The element vanadium has an electron affinity of 0.53 eV. In the gas phase, chromium has an electron affinity of 0.68 eV as a free atom. Manganese has no positive electron affinity: its atomic anion is unbound. The electron affinity of the iron atom is 0.15 eV. Cobalt has an electron affinity of 0.66 eV. The electron affinity of nickel is 1.16 eV. Copper's electron affinity is 1.24 eV. What is the electron affinity of zinc? It is zero or negative, since the atom doesn't bind an extra electron. The electron affinity of gallium is 0.30 eV. In the gas phase, germanium has an electron affinity of 1.23 eV as a free atom.